r²SCAN+D3(BJ)-ATM+SOC predicts that MAX-phase Nb2GaC has a volume of 14.3 Å³/atom.
As measured, unstrained Ba2LaNbO6 (C2/m) has a volume of 16.10 Å³/atom (diffraction). PBEsol gives tetragonal Ba2LaNbO6 [I4/m] (uniaxially strained by -1.6% along [100]) a volume of 15.7 Å³/atom.
r²SCAN+SOC predicts that orthorhombic La2MnCoSi6 [Amm2] (ε_biax = -0.75% in the (001) plane) has a volume of 16.9 Å³/atom.
r2SCAN gives BaMgAgGa [R3m] (at 3 GPa) a volume of 26.4 Å³/atom.
As measured, MoRh3 (P63/mmc) has a volume of 14.02 Å³/atom (diffraction). PBEsol predicts that D019 MoRh3 [P63/mmc] has a volume of 13.8 Å³/atom.
rev-vdW-DF2 predicts that Mg2RhIn3 [R-3m] has a volume of 21.4 Å³/atom.
PBEsol gives tetragonal V2Co3 [I4/mmm] a volume of 11.1 Å³/atom.
r²SCAN+rVV10 gives FeSnSe3 [P-1] a volume of 23.2 Å³/atom.